| crystal | space group | case | experimental value | functional | remark | result |
|---|---|---|---|---|---|---|
| Cs2Mg3W4O16 | I-42d, #122 | - | - | r2SCAN | without LO-TO splitting | top zone-centre optical mode 1002 cm⁻¹ |
| TlF-I | - | - | - | HSE06 | - | calculated min. direct gap 3.72 eV |
| Mn6FeIrGe | Pmn21 | - | - | r2SCAN | - | energy above the convex hull of competing phases 42 meV/atom |
| KLaS2 | R-3m | +4.5% biaxial strain in the (0001) plane, other dimensions held | - | PBEsol+D3(BJ) | - | strain energy per atom 36.12 meV/atom; mean in-plane normal stress in the tension-positive convention 4.596 GPa |
| HfTaVC2 | R3m, #160 | - | - | PBEsol | - | minimum optical phonon frequency ω_min at the Γ point (imaginary modes negative) 84.98 cm⁻¹; 300 K lattice-scattering resistivity in the basal plane 49.71 micro-ohm cm; phonon-limited electrical resistivity ρ_c at 300 K 53.64 micro-ohm cm; conduction-electron mean free path at 300 K 6.894 nm |
| Cs3SbS2F4 | Pc, #7 | - | - | r²SCAN+rVV10 | - | calculated energy gap 1.83 eV |
| TaSb2 | C2/m, #12 | - | band gap 0 eV (a metal, no gap) | r2SCAN | - | calculated energy gap 0.00 eV |
| BeCrO4 | I-4 | temperature: 300 | - | Boltzmann equation in PET-OMat, on a structure that the potential relaxed and DFT didn't | - | relative coherence contribution to the lattice thermal conductivity at 300 K (BTE, machine-learned potential) 8 %; fraction of the scattering of heat-carrying phonons arising from four-phonon (4ph) processes at 300 K in a Boltzmann transport calculation with a machine learning interatomic potential (MLIP) 38 %; Λ at κ_cum/κ_L = 0.5 (MLP-based phonon BTE, 300 K) 6.1 nm |
| Zr2IBr3 | P3m1, #156 | - | - | r²SCAN+rVV10 | - | volume per atom 26.4 Å^3/atom |
| Cs2KCuF6 | Fm-3m | - | - | r2SCAN | - | theoretical density 4.47 g/cm3; energy above the convex hull of competing phases -43 meV/atom; cohesive energy 3.74 eV per atom |
| AuIn2 | Fm-3m, #225 | - | resistivity 6.3 μΩ cm (273 K) | PBEsol | - | resistivity ρ at 300 K 7.7 micro-ohm cm |
| WOsGe | Pnma | - | - | r2SCAN | - | shear modulus 94 GPa; E 251 GPa |